MACE-MPA-0 (machine-learned potential) run on UCo4Al [F-43m] finished: shear modulus (Hill average) = 32.37 GPa, Young's modulus (Hill average) = 91.29 GPa, elastic constant C11 = 193.6 GPa, elastic constant C12 = 156.4 GPa, elastic constant C44 = 46.93 GPa, Poisson's ratio (Hill average) = 0.410
DFT (r2SCAN) run on NiPdSn [P2_1/m] finished: formation energy = -0.30 eV per atom
r2SCAN + spin-orbit coupling run on wurtzite-stannite Ag2HgS4Sn, electrons (remark: The undoped crystal's own electrons and holes change the coefficient by 10 μV/K or more up to 10¹⁸ per cm³ at 600 K and up to 10¹⁹ at 900 K, and the second set's often at heavier doping and lower temperature too. Those values hang on the gap, and on giving electrons and holes the same relaxation time. r2SCAN usually makes a gap too narrow. HSE06 gives these bands a gap of 1.04 eV) finished: Seebeck coefficient at 600 K (doping 1e+18 per cm³) = -271 μV/K, Seebeck coefficient at 600 K (doping 1e+19 per cm³) = -132 μV/K, Seebeck coefficient at 600 K (doping 1e+20 per cm³) = -48 μV/K
optB88-vdW run on Ge2Y3 [R-3m] finished: formation energy = -0.56 eV per atom
r2SCAN+rVV10 run on Ba5GaAt5 [C2/m] finished: plasma frequency = 0.35 eV, rms Fermi velocity = 1.78 ×10⁵ m/s, resistivity times mean free path = 779 ×10⁻¹⁶ Ω m², lowest plasma frequency = 0.26 eV, highest plasma frequency = 0.43 eV, resistivity times mean free path along best axis = 575 ×10⁻¹⁶ Ω m²
r2SCAN+U run on rubidium manganate(VI) [Pnma] finished: energy above hull = 0.0 meV/atom, density = 3.75 g/cm³
r2SCAN+rVV10 run on Ac2CeRb3S6 [C2/m] finished: electron mass (at 6° from a) = 9.5 m_e, electron mass (along b) = 9.9 m_e, electron mass (at 6° from the normal to the ab plane) = 17 m_e
RPA@PBEsol run on C3MoSiTi [P3m1] (remark: doubtful: it includes the strain energy of another functional's geometry) finished: formation energy = 0.16 eV per atom
DFT (r2SCAN) run on IrMg4 [I4/m] finished: plasma frequency = 4.86 eV, rms Fermi velocity = 6.82 ×10⁵ m/s, resistivity times mean free path = 15.0 ×10⁻¹⁶ Ω m², lowest plasma frequency = 4.67 eV, highest plasma frequency = 5.21 eV, resistivity times mean free path along best axis = 13.5 ×10⁻¹⁶ Ω m²
DFT (r2SCAN) run on CuMg2Ni [Fm-3m] finished: volume = 14.4 Å³ per atom
hybrid DFT (HSE06) run on K2O5S2 [P2_1/m], -1.5% (001) biaxial strain finished: volume = 18.1 Å³ per atom; vs experiment: unstrained K2O5S2 (P21/m): volume = 17.50 Å³/atom (diffraction)
DFT (r2SCAN) run on MoNbRhTa [P4mm] finished: field gradient Vzz (Ta) = 3.02 ×10²¹ V/m², field gradient's asymmetry (Ta) = 0.00, quadrupole coupling size (Ta) = 231 MHz, highest NQR line (Ta) = 49.5 MHz, field gradient Vzz (Nb) = 1.38 ×10²¹ V/m², field gradient's asymmetry (Nb) = 0.00